Simulation summary

r²SCAN+rVV10 run on KAl3SnP4 (P3m1) finished: largest eigenvalue of κ_lat (r2SCAN, phonon BTE, T = 300 K) = 15.26 W/(m·K)
r²SCAN run on Ba2SiSe4 (P21/m) finished: largest eigenvalue of κ_lat (r2SCAN, phonon BTE, T = 300 K) = 0.65 W/(m·K)
r²SCAN+rVV10 run on wurtzite boron arsenide (P63mc), temperature: 300 finished: largest eigenvalue of κ_lat (r2SCAN, phonon BTE, T = 300 K) = 1161.07 W/(m·K), direction-averaged phonon thermal conductivity of the isotopically pure crystal at room temperature from the Boltzmann transport equation with r2SCAN = 1226.43 W/(m·K), four-phonon scattering fraction for heat-carrying modes at room temperature from the Boltzmann transport equation with r2SCAN = 24.2 %, mean free path above which phonons carry half of the heat at room temperature (Boltzmann transport, r²SCAN) = 1020.4 nm, r2SCAN phonon thermal conductivity in the a direction at room temperature from Boltzmann transport theory = 1161.07 W/(m·K), r2SCAN lattice thermal conductivity κL in the b direction at room temperature from the phonon Boltzmann equation = 1161.07 W/(m·K) [experiment: BAs (F-43m): thermal conductivity 1160 W/(m K) (295 K, time-domain thermoreflectance)]
r²SCAN run on Y2WMoB8 (Pmc21), temperature: 300 finished: largest eigenvalue of κ_lat (r2SCAN, phonon BTE, T = 300 K) = 45.62 W/(m·K), direction-averaged phonon thermal conductivity of the isotopically pure crystal at room temperature from the Boltzmann transport equation with r2SCAN = 40.93 W/(m·K), four-phonon scattering fraction for heat-carrying modes at room temperature from the Boltzmann transport equation with r2SCAN = 1.3 %, mean free path above which phonons carry half of the heat at room temperature (Boltzmann transport, r²SCAN) = 242.2 nm, r2SCAN phonon thermal conductivity in the a direction at room temperature from Boltzmann transport theory = 45.62 W/(m·K), r2SCAN lattice thermal conductivity κL in the b direction at room temperature from the phonon Boltzmann equation = 35.84 W/(m·K)
r²SCAN run on BaZnOTe (P63mc) finished: largest eigenvalue of κ_lat (r2SCAN, phonon BTE, T = 300 K) = 5.35 W/(m·K)
r²SCAN+rVV10 run on InSbSe (Pm) finished: largest eigenvalue of κ_lat (r2SCAN, phonon BTE, T = 300 K) = 7.03 W/(m·K)
r²SCAN+rVV10 run on CsAsTe (P-421c), temperature: 300 finished: largest eigenvalue of κ_lat (r2SCAN, phonon BTE, T = 300 K) = 0.25 W/(m·K), direction-averaged phonon thermal conductivity of the isotopically pure crystal at room temperature from the Boltzmann transport equation with r2SCAN = 0.22 W/(m·K), four-phonon scattering fraction for heat-carrying modes at room temperature from the Boltzmann transport equation with r2SCAN = 16.1 %, mean free path above which phonons carry half of the heat at room temperature (Boltzmann transport, r²SCAN) = 7.0 nm, r2SCAN phonon thermal conductivity in the a direction at room temperature from Boltzmann transport theory = 0.25 W/(m·K), r2SCAN lattice thermal conductivity κL in the b direction at room temperature from the phonon Boltzmann equation = 0.25 W/(m·K)
r²SCAN run on TmCuMo2O8 (C2/c) finished: largest eigenvalue of κ_lat (r2SCAN, phonon BTE, T = 300 K) = 3.51 W/(m·K), κL(isotopically pure)/κL(natural) − 1 (r2SCAN, 300 K) = 0.3 %
r²SCAN run on BiMoO4 (P21/c), temperature: 300 (remark: without scattering by spins) finished: largest eigenvalue of κ_lat (r2SCAN, phonon BTE, T = 300 K) = 3.21 W/(m·K), direction-averaged phonon thermal conductivity of the isotopically pure crystal at room temperature from the Boltzmann transport equation with r2SCAN = 2.72 W/(m·K), r2SCAN phonon thermal conductivity in the a direction at room temperature from Boltzmann transport theory = 3.07 W/(m·K), r2SCAN lattice thermal conductivity κL in the b direction at room temperature from the phonon Boltzmann equation = 2.85 W/(m·K), κL along c at room temperature (r2SCAN-BTE) = 2.15 W/(m·K)
r²SCAN+rVV10 run on Be4TeSe3 (P-43m), temperature: 300, grain: 20 finished: largest eigenvalue of κ_lat (r2SCAN, phonon BTE, T = 300 K) = 49.63 W/(m·K), direction-averaged phonon thermal conductivity of the isotopically pure crystal at room temperature from the Boltzmann transport equation with r2SCAN = 76.91 W/(m·K), four-phonon scattering fraction for heat-carrying modes at room temperature from the Boltzmann transport equation with r2SCAN = 5.9 %, mean free path above which phonons carry half of the heat at room temperature (Boltzmann transport, r²SCAN) = 143.8 nm, r2SCAN phonon thermal conductivity in the a direction at room temperature from Boltzmann transport theory = 49.63 W/(m·K), r2SCAN lattice thermal conductivity κL in the b direction at room temperature from the phonon Boltzmann equation = 49.63 W/(m·K)
r²SCAN run on Be2GeSiN4 (Pmn21), temperature: 300, grain: 20 finished: largest eigenvalue of κ_lat (r2SCAN, phonon BTE, T = 300 K) = 90.95 W/(m·K), direction-averaged phonon thermal conductivity of the isotopically pure crystal at room temperature from the Boltzmann transport equation with r2SCAN = 93.04 W/(m·K), four-phonon scattering fraction for heat-carrying modes at room temperature from the Boltzmann transport equation with r2SCAN = 1.2 %, mean free path above which phonons carry half of the heat at room temperature (Boltzmann transport, r²SCAN) = 259.7 nm, r2SCAN phonon thermal conductivity in the a direction at room temperature from Boltzmann transport theory = 90.95 W/(m·K), r2SCAN lattice thermal conductivity κL in the b direction at room temperature from the phonon Boltzmann equation = 68.30 W/(m·K)
r²SCAN+rVV10 run on ZrW2O8 (C2/m) finished: largest eigenvalue of κ_lat (r2SCAN, phonon BTE, T = 300 K) = 4.31 W/(m·K)
r²SCAN run on Sc3AlO6 (R-3), temperature: 300 finished: largest eigenvalue of κ_lat (r2SCAN, phonon BTE, T = 300 K) = 17.96 W/(m·K), direction-averaged phonon thermal conductivity of the isotopically pure crystal at room temperature from the Boltzmann transport equation with r2SCAN = 17.20 W/(m·K), four-phonon scattering fraction for heat-carrying modes at room temperature from the Boltzmann transport equation with r2SCAN = 2.3 %, mean free path above which phonons carry half of the heat at room temperature (Boltzmann transport, r²SCAN) = 60.0 nm, r2SCAN phonon thermal conductivity in the a direction at room temperature from Boltzmann transport theory = 17.96 W/(m·K), r2SCAN lattice thermal conductivity κL in the b direction at room temperature from the phonon Boltzmann equation = 17.96 W/(m·K)
r²SCAN run on BaMg(TeO3)2 (Pnma), temperature: 300 finished: largest eigenvalue of κ_lat (r2SCAN, phonon BTE, T = 300 K) = 2.16 W/(m·K), direction-averaged phonon thermal conductivity of the isotopically pure crystal at room temperature from the Boltzmann transport equation with r2SCAN = 1.35 W/(m·K), four-phonon scattering fraction for heat-carrying modes at room temperature from the Boltzmann transport equation with r2SCAN = 16.0 %, mean free path above which phonons carry half of the heat at room temperature (Boltzmann transport, r²SCAN) = 14.8 nm, r2SCAN phonon thermal conductivity in the a direction at room temperature from Boltzmann transport theory = 0.97 W/(m·K), r2SCAN lattice thermal conductivity κL in the b direction at room temperature from the phonon Boltzmann equation = 2.16 W/(m·K)
r²SCAN run on K2ZnSiS4 (C2/c), temperature: 300 finished: largest eigenvalue of κ_lat (r2SCAN, phonon BTE, T = 300 K) = 1.36 W/(m·K), direction-averaged phonon thermal conductivity of the isotopically pure crystal at room temperature from the Boltzmann transport equation with r2SCAN = 0.76 W/(m·K), four-phonon scattering fraction for heat-carrying modes at room temperature from the Boltzmann transport equation with r2SCAN = 21.0 %, mean free path above which phonons carry half of the heat at room temperature (Boltzmann transport, r²SCAN) = 3.0 nm, r2SCAN phonon thermal conductivity in the a direction at room temperature from Boltzmann transport theory = 0.37 W/(m·K), r2SCAN lattice thermal conductivity κL in the b direction at room temperature from the phonon Boltzmann equation = 1.36 W/(m·K)
r²SCAN run on AgIn5S8 (F-43m) finished: largest eigenvalue of κ_lat (r2SCAN, phonon BTE, T = 300 K) = 2.30 W/(m·K)
r²SCAN run on Mg2CdZn2Se5 (Imm2) finished: largest eigenvalue of κ_lat (r2SCAN, phonon BTE, T = 300 K) = 8.27 W/(m·K)
r²SCAN run on sodium sulfite (P-3) finished: largest eigenvalue of κ_lat (r2SCAN, phonon BTE, T = 300 K) = 1.33 W/(m·K), direction-averaged phonon thermal conductivity of the isotopically pure crystal at room temperature from the Boltzmann transport equation with r2SCAN = 1.20 W/(m·K), four-phonon scattering fraction for heat-carrying modes at room temperature from the Boltzmann transport equation with r2SCAN = 38.4 %, mean free path above which phonons carry half of the heat at room temperature (Boltzmann transport, r²SCAN) = 4.8 nm, r2SCAN phonon thermal conductivity in the a direction at room temperature from Boltzmann transport theory = 1.33 W/(m·K), r2SCAN lattice thermal conductivity κL in the b direction at room temperature from the phonon Boltzmann equation = 1.33 W/(m·K)
r²SCAN+rVV10 run on MgAl3SiP5 (C2221), temperature: 300 finished: largest eigenvalue of κ_lat (r2SCAN, phonon BTE, T = 300 K) = 42.65 W/(m·K), direction-averaged phonon thermal conductivity of the isotopically pure crystal at room temperature from the Boltzmann transport equation with r2SCAN = 39.97 W/(m·K), four-phonon scattering fraction for heat-carrying modes at room temperature from the Boltzmann transport equation with r2SCAN = 7.5 %, mean free path above which phonons carry half of the heat at room temperature (Boltzmann transport, r²SCAN) = 250.1 nm, r2SCAN phonon thermal conductivity in the a direction at room temperature from Boltzmann transport theory = 33.42 W/(m·K), r2SCAN lattice thermal conductivity κL in the b direction at room temperature from the phonon Boltzmann equation = 42.20 W/(m·K)
r²SCAN run on CaHf4N6 (Cmcm) finished: largest eigenvalue of κ_lat (r2SCAN, phonon BTE, T = 300 K) = 23.09 W/(m·K)
r²SCAN run on thortveitite (Sc2Si2O7) (C2/m), temperature: 300 finished: largest eigenvalue of κ_lat (r2SCAN, phonon BTE, T = 300 K) = 10.90 W/(m·K), direction-averaged phonon thermal conductivity of the isotopically pure crystal at room temperature from the Boltzmann transport equation with r2SCAN = 10.08 W/(m·K), four-phonon scattering fraction for heat-carrying modes at room temperature from the Boltzmann transport equation with r2SCAN = 12.7 %, mean free path above which phonons carry half of the heat at room temperature (Boltzmann transport, r²SCAN) = 45.7 nm, r2SCAN phonon thermal conductivity in the a direction at room temperature from Boltzmann transport theory = 9.95 W/(m·K), r2SCAN lattice thermal conductivity κL in the b direction at room temperature from the phonon Boltzmann equation = 9.35 W/(m·K) [experiment: thermal conductivity 9.3 W/(m K) (polycrystal, 295 K, steady-state thermoreflectance)]
r²SCAN+rVV10 run on Cs2RbBiTe3 (Pnma) finished: largest eigenvalue of κ_lat (r2SCAN, phonon BTE, T = 300 K) = 0.28 W/(m·K)
r²SCAN run on La2SnO5 (Pnma), temperature: 300 finished: largest eigenvalue of κ_lat (r2SCAN, phonon BTE, T = 300 K) = 7.21 W/(m·K), direction-averaged phonon thermal conductivity of the isotopically pure crystal at room temperature from the Boltzmann transport equation with r2SCAN = 4.69 W/(m·K), four-phonon scattering fraction for heat-carrying modes at room temperature from the Boltzmann transport equation with r2SCAN = 9.1 %, mean free path above which phonons carry half of the heat at room temperature (Boltzmann transport, r²SCAN) = 61.7 nm, r2SCAN phonon thermal conductivity in the a direction at room temperature from Boltzmann transport theory = 3.61 W/(m·K), r2SCAN lattice thermal conductivity κL in the b direction at room temperature from the phonon Boltzmann equation = 7.21 W/(m·K)
r²SCAN run on RaMnO3 (P63/mmc), temperature: 300 (remark: without scattering by spins) finished: largest eigenvalue of κ_lat (r2SCAN, phonon BTE, T = 300 K) = 46.92 W/(m·K), direction-averaged phonon thermal conductivity of the isotopically pure crystal at room temperature from the Boltzmann transport equation with r2SCAN = 17.79 W/(m·K), r2SCAN phonon thermal conductivity in the a direction at room temperature from Boltzmann transport theory = 3.15 W/(m·K), r2SCAN lattice thermal conductivity κL in the b direction at room temperature from the phonon Boltzmann equation = 3.15 W/(m·K), κL along c at room temperature (r2SCAN-BTE) = 46.92 W/(m·K)